{"formula": "(11-1) BaZnVF7 surface", "sg": "P2_1/c, #14", "xc": "r2SCAN+rVV10", "surface energy [J/m²]": 0.64}
{"formula": "BaPb7Si4O16", "sg": "Pm, #6", "xc": "DFT-PBEsol", "remark": "doubtful: the cell and its end members may not have kept one structure", "energy of mixing from Ba2SiO4 and Pb2SiO4 in the Pnma structure [meV/atom]": -5.368}
{"formula": "ordered MgSnAs1.5P0.5", "sg": "C2, #5", "case": "arsenic vacancy, Wyckoff site 2a, x = 0, y = 0.26, z = 0", "xc": "r2SCAN+rVV10 with HSE06 band edges", "transition level above valence band (+1/0) [eV]": 0.52, "transition level below conduction band (+1/0) [eV]": 0.96, "transition level above valence band (0/-1) [eV]": 0.78, "transition level below conduction band (0/-1) [eV]": 0.71}
{"formula": "Sr3As2", "sg": "Cmcm", "xc": "DFT-r2SCAN", "volume [Å³ per atom]": 34.1}
{"formula": "K2Na2HgAs2", "sg": "R-3m, #166", "xc": "r2SCAN+rVV10", "electron mass (in the ab plane) [m_e]": 0.30, "electron mass (along c) [m_e]": 0.23}
{"formula": "Hf3V4P4", "sg": "Immm, #71", "xc": "DFT-r2SCAN", "states at the Fermi level per eV per atom of its element (Hf 5d)": 0.42, "states at the Fermi level per eV per atom of its element (V 3d)": 1.13, "states at the Fermi level per eV per atom of its element (P 3p)": 0.078}
{"formula": "Ca6IrO", "sg": "P-31m, #162", "xc": "DFT-HSE06", "remark": "doubtful: the average over energy may be far from the value at the Fermi level itself, and can even change the other way", "density of states within about 0.2 eV of the Fermi level [states/eV per atom]": 0.555}
{"formula": "FrAgCu2TeSe", "sg": "C2/m, #12", "case": "(2+2) SL", "xc": "PET-MAD-S 1.6+D3(BJ) (machine-learned potential)", "remark": "doubtful: it relaxed to a cell whose proportions differ from the given one's by over 8%", "volume [Å³ per atom]": 32.8}
{"formula": "MgCd2Sn3O6", "sg": "P4mm, #99", "xc": "rev-vdW-DF2", "remark": "doubtful: the gap is so narrow that the bands may be inverted", "hole mass (harmonic mean over directions) [m_e]": 1.202}
{"formula": "beta-B3Si", "xc": "HISS", "theoretical widest gap near the Fermi level [eV]": 2.511, "theoretical gap between filled and empty levels [eV]": 2.511, "experiment": "band gap 2.0 eV (diffuse reflectance)"}
{"formula": "ZnSnGe2O6", "sg": "C2/c, #15", "case": "calculated at 300 K", "xc": "DFT-r2SCAN", "frequency below which heat is carried (50%) [cm-1]": 73, "frequency below which heat is carried (90%) [cm-1]": 348}
{"formula": "Ta3Nb2W", "sg": "Imma, #74", "xc": "DFT-r2SCAN", "states at the Fermi level per eV per atom of its element (Ta 5d)": 0.87, "states at the Fermi level per eV per atom of its element (Nb 4d)": 1.14, "states at the Fermi level per eV per atom of its element (W 5d)": 0.76}
{"formula": "diamond cubic Si", "sg": "Fd-3m", "case": "Ga on Si's site next to Sn on Si's site", "xc": "DFT-HSE06", "binding energy (positive if they attract) (Fermi level at mid-gap) [eV]": -0.03, "binding energy (positive if they attract) (Fermi level at the conduction band's bottom) [eV]": -0.03, "binding energy (positive if they attract) (between neutral defects) [eV]": 0.17}
{"formula": "(10-10) SrRhTeO6 surface", "sg": "P312, #149", "case": "top layer half a layer of SrO2, then Rh and, on the other side, top layer half a layer of SrO2, then Te", "xc": "DFT-r2SCAN", "mean surface energy [J/m²]": 1.23, "mean tensile surface stress averaged over directions [N/m]": -0.3}
{"formula": "Cu2ZnBr4", "sg": "P-42m, #111", "case": "lead incorporated on the copper sublattice, site fraction 1/8", "xc": "DFT-r2SCAN", "theoretical widest gap near the Fermi level [eV]": 1.336, "theoretical gap between filled and empty levels [eV]": 0.000}
{"formula": "CaClI", "sg": "C2/m, #12", "case": "under 2 GPa", "xc": "PBEsol+D3", "lowest optical phonon at the zone centre (negative if imaginary) [cm⁻¹]": 42.02}
{"formula": "Zn2GaPN4", "sg": "Pc", "xc": "DFT-HSE06", "theoretical least direct gap [eV]": 4.31}
{"formula": "Rb2ScPuTe4", "sg": "P2/m, #10", "xc": "r2SCAN+rVV10", "mean electron mass [electron masses]": 9.70}
{"formula": "amorphous Sn0.65In0.29W0.06O1.915", "xc": "r2SCAN+rVV10", "remark": "a learned potential made the glass; this method failed its lab check; its conductivities tend to be low", "Allen-Feldman thermal conductivity (600 K) [W/(m K)]": 0.894}
{"formula": "ordered MgBiAs0.5P0.5", "sg": "C2, #5", "xc": "RS-DDH", "theoretical band gap [eV]": 0.61}
{"formula": "PtGeAs", "sg": "P21/c", "xc": "DFT-r2SCAN", "bulk over shear modulus": 1.69, "longitudinal sound speed [km/s]": 4.87, "transverse sound speed [km/s]": 2.80, "mean sound speed [km/s]": 3.11, "Debye temperature [K]": 351, "minimum lattice thermal conductivity [W/(m K)]": 0.84}
{"formula": "La2IrPdAu", "sg": "P4/nmm", "xc": "DFT-r2SCAN", "shear modulus [GPa]": 30.4, "Young's modulus [GPa]": 81.9, "Poisson ratio": 0.34, "density [g/cm³]": 10.6, "hydrostatic bulk modulus [GPa]": 87.8, "universal anisotropy index": 0.42}
{"formula": "K4Ni3F10", "sg": "I4/mmm, #139", "xc": "r2SCAN+U", "electron mass (in the ab plane) [m_e]": 2.8}
{"formula": "BaSrAuSb", "sg": "F-43m", "xc": "r2SCAN and r2SCAN+rVV10", "highest polar longitudinal frequency [cm-1]": 137}
{"formula": "(1-11) Magnéli phase V9O17 surface", "case": "top layer O (out of VO3), then V (out of V2O), O, half a layer of O, O, VO (out of VO3) and V and, on the other side, top layer 2 O (out of VO3), then half a layer of O, VO (out of V2O), V, V2O, O, 2 O, O, VO2 (out of VO3) and V", "xc": "DFT-r2SCAN", "mean surface energy [J/m²]": 1.18, "mean tensile surface stress averaged over directions [N/m]": 0.4}
{"formula": "FePd2", "sg": "Immm, #71", "xc": "DFT-r2SCAN", "states at the Fermi level [per eV per atom]": 0.48}
{"formula": "PbSnSe2", "sg": "P4/nmm, #129", "xc": "DFT-r2SCAN", "volume [Å³ per atom]": 28.5}
{"formula": "NdC6N9", "sg": "Cmcm, #63", "xc": "r2SCAN shifted to the HSE06 gap", "refractive index at 589 nm (along a)": 2.22, "refractive index at 589 nm (along b)": 1.59, "refractive index at 589 nm (along c)": 1.63}
{"formula": "RbAlSbH", "sg": "P6_3mc, #186", "xc": "PET-OMAD-S (machine-learned potential)", "lowest optical phonon at the zone centre (negative if imaginary) [cm⁻¹]": 43.69}
{"formula": "Cu (100) (Fm-3m)/SiSe2 (110) (Ibam) interface", "xc": "r2SCAN+rVV10", "shortest distance across [Å]": 2.35, "interface dipole [eV]": 0.684}
{"formula": "Ba4Sr4Cu3AgSb4", "sg": "P-43m, #215", "xc": "DFT-r2SCAN", "volume [Å³ per atom]": 33.0}
{"formula": "PtCo3Al4", "sg": "Im-3m, #229", "xc": "WC", "net moment [μB per atom]": 0.17}